Task: estimate the r²SCAN result for silica (SiO2) (R-3c).
Answer: cell volume per atom 10 A^3/atom
When SiO2 (P3221) is measured, the volume is 12.58 Å³/atom (298 K, diffraction).

Q: What does GGA-PBEsol give for Ge5SnS5Te (P3m1)?
A: The cell volume per atom is 22 A^3/atom.

Task: estimate the HSE result for Pb15NiS32 (C2).
Answer: cell volume per atom 24 A^3/atom

Q: What does r²SCAN give for Ba2Pt4GeAs3 (P-4m2)?
A: The cell volume per atom is 21 A^3/atom.

Q: What does GGA-PBEsol give for BaLa2Co (R3m)?
A: The cell volume per atom is 35 A^3/atom.

Task: estimate the GGA-PBEsol result for lithium thiogallate (LiGaS2) (I-42d).
Answer: cell volume per atom 20 A^3/atom
As measured, LiGaS2 (Pna21) has a volume of 19.90 Å³/atom (diffraction).

Q: What does GGA-PBEsol give for Ta4Ir5P5 (I-4) (at 2 GPa)?
A: The cell volume per atom is 17 A^3/atom.

Q: What does r²SCAN give for In2Sn2O7 (C2/m)?
A: The cell volume per atom is 15 A^3/atom.

Q: What does r²SCAN give for Ag4Ga (Fdd2)?
A: The cell volume per atom is 17 A^3/atom.

Task: estimate the r²SCAN result for Ag3TaS4 (P-43m).
Answer: cell volume per atom 28 A^3/atom

Q: What does r²SCAN give for AgCu (R-3m) (+1.5% uniaxial strain along [0001])?
A: The cell volume per atom is 15 A^3/atom.

Q: What does r²SCAN give for ScGaBr6 (Fm-3m)?
A: The cell volume per atom is 35 A^3/atom.

Task: estimate the r2SCAN+rVV10 result for Cs2(SH)Cl (P4/nmm).
Answer: cell volume per atom 29 A^3/atom

Task: estimate the r2SCAN+rVV10 result for GeAsSe (P-3m1).
Answer: cell volume per atom 23 A^3/atom
In experiments on GeAsSe (Pnna), the volume is 24.94 Å³/atom (diffraction).

Q: What does GGA-PBEsol give for CdZnO2 (Pmmn)?
A: The cell volume per atom is 11 A^3/atom.

Q: What does rev-vdW-DF2 give for MoSSe (Cm)?
A: The cell volume per atom is 19 A^3/atom.

Q: What does r²SCAN give for TiTa5C4 (C2/m)?
A: The cell volume per atom is 13 A^3/atom.

Task: estimate the r²SCAN result for Hf2NiSi3 (Fmmm).
Answer: cell volume per atom 15 A^3/atom

Task: estimate the GGA-PBEsol result for Mg2Bi2AsP (C2).
Answer: cell volume per atom 26 A^3/atom

Q: What does r²SCAN give for Ru4Co5 (I4/mmm)?
A: The cell volume per atom is 12 A^3/atom.

Task: estimate the r²SCAN result for Ti6VAl3 (P2_1/m).
Answer: cell volume per atom 16 A^3/atom

Q: What does SevenNet-l3i5 (machine-learned potential) give for NaMgSb (P4/nmm)?
A: The cell volume per atom is 28 A^3/atom.
As measured, it has a volume of 27.57 Å³/atom (diffraction).

Q: What does HSE give for NiAs-type AuSn?
A: The cell volume per atom is 23 A^3/atom.
In the lab, AuSn (P63/mmc) shows a volume of 22.35 Å³/atom (diffraction).

Task: estimate the rVV10 result for C8H12Cl4N4O2V2 (P-1) (at 2 GPa).
Answer: cell volume per atom 12 A^3/atom
Experiment gives C8H12Cl4N4O2V2 (P-1) at ambient pressure a volume of 13.76 Å³/atom (120 K, diffraction).